{"formula": "Cu6MnTaS8", "sg": "P-4m2, No. 115", "xc": "r2SCAN shifted to the HSE06 gap", "calculated absorption onset relative to the band gap [eV]": 0.01, "photon energy at which the direct absorption coefficient reaches 10 μm⁻¹ [eV]": 1.23, "direct-transition absorption coefficient α(589 nm) [per μm]": 10, "theoretical maximum power conversion efficiency of a 0.5 μm thick solar cell from direct absorption [%]": 33.1}
{"formula": "GaZrS", "sg": "P4/nmm", "xc": "DFT (r2SCAN)", "absorption cross section per unit volume of a small sphere in water from 400 to 700 nm [μm²/μm³]": 14, "absorption cross section per unit volume of a small sphere in water from 700 to 1350 nm [μm²/μm³]": 7.9}
{"formula": "AuZnGa", "sg": "F-43m, No. 216", "xc": "DFT (r2SCAN)", "spectral reflectance R(λ) at 450 nm [%]": 50, "spectral reflectance R(λ) at 550 nm [%]": 76, "spectral reflectance R(λ) at 633 nm [%]": 84, "spectral reflectance R(λ) at 650 nm [%]": 85}
{"formula": "HfCu3Si2", "sg": "C2/m, No. 12", "xc": "DFT (r2SCAN)", "resistivity–mean free path product along the worst axis [×10⁻¹⁶ Ω m²]": 23.1}
{"formula": "Fr3MoH8", "sg": "I-42m, No. 121", "xc": "DFT (r2SCAN)", "d_NN(Mo–H) [Å]": 1.75, "d_NN(Fr–H) [Å]": 3.03}
{"formula": "CsTh6Zn2Al7Si7As2", "sg": "P-6m2, No. 187", "case": "NM calculation", "xc": "DFT (r2SCAN)", "average volume per atom [Å3/atom]": 22.5}
{"formula": "cubic perovskite CsSnI3", "xc": "r2SCAN+rVV10", "principal EFG component V_zz at the Cs site [×10²¹ V/m²]": 0.00, "principal EFG component V_zz at the Sn site [×10²¹ V/m²]": 0.00, "principal EFG component V_zz at the I site [×10²¹ V/m²]": 38.9, "η_Q(I)": 0.00, "magnitude of e²qQ/h at the I site [MHz]": 648, "highest I NQR frequency [MHz]": 194}
{"formula": "Rb2TcBr2Cl4", "sg": "I4/mmm", "xc": "r2SCAN+SOC", "MAE density [MJ/m³]": -0.61, "anisotropy energy E_ani [meV per magnetic atom]": -0.96}
{"formula": "Ca4Bi6O13", "sg": "Amm2, No. 38", "xc": "DFT (r2SCAN)", "dω/dP of the highest-frequency phonon [cm-1/GPa]": 3.8, "Gruneisen parameter of the highest phonon mode": 0.36, "smallest Gruneisen parameter of phonon modes at 50 cm-1 and above": -0.5, "elastic bulk modulus [GPa]": 63}
{"formula": "matsubaraite (Sr4Ti5Si4O22)", "sg": "C2/m, No. 12", "case": "(20-1) surface, outermost layer half a plane of Ti, subsurface 2 O, from the bulk band edges", "xc": "DFT (r2SCAN)", "surface electron affinity [eV]": 4.65}
{"formula": "Ca3Rh4Sn2", "sg": "C2/m, No. 12", "xc": "DFT (r2SCAN)", "resistivity–mean free path product along the worst axis [×10⁻¹⁶ Ω m²]": 32.8}
{"formula": "In3AlAs3Sb", "sg": "Pm, No. 6", "xc": "DFT (PBEsol)", "remark": "without LO-TO splitting", "highest-frequency Γ mode without LO–TO splitting [cm-1]": 322}
{"formula": "Cu3P", "sg": "P6322", "xc": "DFT (r2SCAN)", "lowest optical phonon frequency at Γ (imaginary shown as negative) [cm-1]": -75.31}
{"formula": "stannite Ag2CdSnSe4", "xc": "HSE06+SOC", "intrinsic S_aa(600 K) [μV/K]": -406, "intrinsic S_aa(900 K) [μV/K]": -262, "Seebeck coefficient S_c of the undoped material at 600 K [μV/K]": -430, "Seebeck coefficient S_c of the undoped material at 900 K [μV/K]": -284}
{"formula": "Y2FeNi3P4", "sg": "P-4m2, No. 115", "xc": "DFT (r2SCAN)", "bulk modulus K [GPa]": 141}
{"formula": "wurtzite-stannite Cu2CdSiS4", "xc": "DFT (r2SCAN)", "effective electron mass in the a direction [m_0]": 0.21, "effective electron mass in the c direction [m_0]": 0.23, "electron effective mass m_e* along the b direction [m_0]": 0.31}
{"formula": "Na2PdC2", "sg": "P-3m1, No. 164", "xc": "hybrid DFT (HSE06)", "high-frequency dielectric constant": 5.49, "optical refractive index": 2.34, "birefringence": 0.678, "sub-gap reflectivity R": 0.162, "electronic polarizability α_e [Å³ per formula unit]": 12.8}
{"formula": "Y8SiBi3Te4", "sg": "R-3m, No. 166", "xc": "r2SCAN+rVV10", "wavelength of the reflectance dip [nm]": 440, "R_min at the reflectivity dip [%]": 31}
{"formula": "MgZr3Pd4", "sg": "I4/mmm, No. 139", "xc": "DFT (r2SCAN)", "average volume per atom [Å3/atom]": 17.9}
{"formula": "sperrylite (PtAs2)", "case": "germanium replacing arsenic, at the allowed chemical potentials that minimize its formation energy", "xc": "r2SCAN with HSE06 band edges", "E_f(q = 0, E_F = E_VBM) [eV]": 0.44, "E_f(q = -1, E_F = E_VBM) [eV]": 0.44}
{"formula": "Mg3Ag4Ga2", "sg": "C2/m, No. 12", "xc": "DFT (r2SCAN)", "g(E_F) [per eV per atom]": 0.27}
{"formula": "AgGaTe2", "sg": "P3m1", "xc": "DFT (PBEsol)", "calculated band gap [eV]": 0.00, "experiment": "AgGaTe2 (I-42d): band gap = 1.36 eV"}
{"formula": "BaY2Te4", "sg": "Pnma, No. 62", "xc": "r2SCAN+rVV10", "effective mass of holes in the a direction [m_0]": 0.25, "m*_h,∥c [m_0]": 0.95, "m_h* along b [m_0]": 1.6}
{"formula": "HfSnO4", "sg": "I-4m2, No. 119", "case": "(110)-plane biaxial strain: +1.6%", "xc": "HSE06+BSE", "binding energy E_bind of the lowest momentum-direct exciton [eV]": 0.419, "optical gap (lowest bright exciton) [eV]": 4.503, "real part of the complex refractive index at 589 nm with excitonic effects": 2.053}